sodium hydride (NaH) (Fm-3m, No. 225) was studied in DFT (PBEsol) (remark: doubtful), where its mean linear thermal expansion coefficient at 300 K equals 34.73 10⁻⁶/K, its mean Grüneisen parameter at 300 K equals 1.220, its heat capacity at constant pressure at 300 K equals 35.58 J/(mol K) and its entropy at 298.15 K equals 37.98 J/(mol K). When it is measured, the linear thermal expansion coefficient is 64 10⁻⁶/K (295 K, quoted from Handbook of Physical Quantities), the heat capacity is 36.4 J/(mol K) (298.15 K, evaluated compilation) and the standard entropy is 40.02 J/(mol K) (298 K). Within PET-OMAD-S (machine-learned potential), Zr3ScRu4 (Im-3m) is found to have a mean linear thermal expansion coefficient at 300 K of 7.533 10⁻⁶/K, a mean Grüneisen parameter at 300 K of 1.681, a heat capacity at constant pressure at 300 K of 188.88 J/(mol K) and an entropy at 298.15 K of 243.60 J/(mol K). Within DFT (PBEsol), B2 ScAu is found to have a mean linear thermal expansion coefficient at 300 K of 13.99 10⁻⁶/K, a mean Grüneisen parameter at 300 K of 2.280, a heat capacity at constant pressure at 300 K of 50.58 J/(mol K) and an entropy at 298.15 K of 93.78 J/(mol K). Cd4Se3S (Cm) was studied in DFT (PBEsol), where its mean linear thermal expansion coefficient at 300 K equals 2.857 10⁻⁶/K, its mean Grüneisen parameter at 300 K equals 0.321, its heat capacity at constant pressure at 300 K equals 190.96 J/(mol K) and its entropy at 298.15 K equals 333.60 J/(mol K). Within PET-OMAD-S (machine-learned potential), RuOsAl4 (Cmmm, No. 65) is found to have a mean linear thermal expansion coefficient at 300 K of 8.440 10⁻⁶/K, a mean Grüneisen parameter at 300 K of 1.694, a heat capacity at constant pressure at 300 K of 131.70 J/(mol K) and an entropy at 298.15 K of 139.50 J/(mol K). B2 RuZr (Pm-3m, No. 221) was studied in DFT (PBEsol), where its mean linear thermal expansion coefficient at 300 K equals 6.433 10⁻⁶/K, its mean Grüneisen parameter at 300 K equals 1.649, its heat capacity at constant pressure at 300 K equals 47.94 J/(mol K) and its entropy at 298.15 K equals 63.40 J/(mol K). cubic boron monoarsenide (BAs) (F-43m, No. 216) (pressurized to 9 GPa) was studied in DFT (PBEsol), where its mean linear thermal expansion coefficient at 300 K equals 2.861 10⁻⁶/K, its mean Grüneisen parameter at 300 K equals 0.717, its heat capacity at constant pressure at 300 K equals 33.00 J/(mol K) and its entropy at 298.15 K equals 30.22 J/(mol K). Measurements on BAs (F-43m) at ambient pressure find a Grüneisen parameter of 0.82 (295 K, from measured expansion), a heat capacity of 34.98 J/(mol K) (300 K, handbook value) and a standard entropy of 31.5 J/(mol K) (298 K). Measurements on BAs (zinc blende, F-43m) at ambient pressure find a linear thermal expansion coefficient of 3.85 10⁻⁶/K (298 K, temperature-dependent X-ray diffraction). ordered CdTe0.25Se0.75 (P-43m, No. 215) was studied in DFT (PBEsol), where its mean linear thermal expansion coefficient at 300 K equals 4.458 10⁻⁶/K, its mean Grüneisen parameter at 300 K equals 0.487, its heat capacity at constant pressure at 300 K equals 48.38 J/(mol K) and its entropy at 298.15 K equals 88.54 J/(mol K). B1 lithium bromide (LiBr) was studied in DFT (PBEsol), where its mean linear thermal expansion coefficient at 300 K equals 43.62 10⁻⁶/K, its mean Grüneisen parameter at 300 K equals 1.918, its heat capacity at constant pressure at 300 K equals 50.66 J/(mol K) and its entropy at 298.15 K equals 71.96 J/(mol K). Experiment gives it a linear thermal expansion coefficient of 48.9 10⁻⁶/K (295 K, compiled room-temperature measurements), a Grüneisen parameter of 1.94 (NaCl structure, from thermal data), a heat capacity of 49.059 J/(mol K) (298.15 K, from polynomial fit to data) and a standard entropy of 74.3 J/(mol K) (298 K). Within DFT (LDA), rock-salt CsCl (Fm-3m) is found to have a mean linear thermal expansion coefficient at 300 K of 24.85 10⁻⁶/K, a mean Grüneisen parameter at 300 K of 1.364, a heat capacity at constant pressure at 300 K of 50.54 J/(mol K) and an entropy at 298.15 K of 100.12 J/(mol K). In the lab, CsCl (Pm-3m) shows a linear thermal expansion coefficient of 46 10⁻⁶/K, a Grüneisen parameter of 1.99 (298 K, thermodynamic Grüneisen parameter), a heat capacity of 52.48 J/(mol K) (300 K) and a standard entropy of 101.17 J/(mol K) (298 K). rock-salt CaS (Fm-3m) (at 2 GPa) was studied in PET-OMAD-S (machine-learned potential), where its mean linear thermal expansion coefficient at 300 K equals 13.47 10⁻⁶/K, its mean Grüneisen parameter at 300 K equals 1.508, its heat capacity at constant pressure at 300 K equals 46.58 J/(mol K) and its entropy at 298.15 K equals 54.64 J/(mol K). In experiments on CaS (Fm-3m) at ambient pressure, the heat capacity is 47.4 J/(mol K) (single crystal, 298 K). In experiments on CaS (cubic, Fm-3m) at ambient pressure, the standard entropy is 56 J/(mol K). In experiments on CaS (rock salt, Fm-3m) at ambient pressure, the linear thermal expansion coefficient is 17 10⁻⁶/K (298 K). Within DFT (PBEsol), NaInS2 (R-3m) is found to have a mean linear thermal expansion coefficient at 300 K of 18.07 10⁻⁶/K, a mean Grüneisen parameter at 300 K of 1.455, a heat capacity at constant pressure at 300 K of 95.64 J/(mol K) and an entropy at 298.15 K of 129.40 J/(mol K).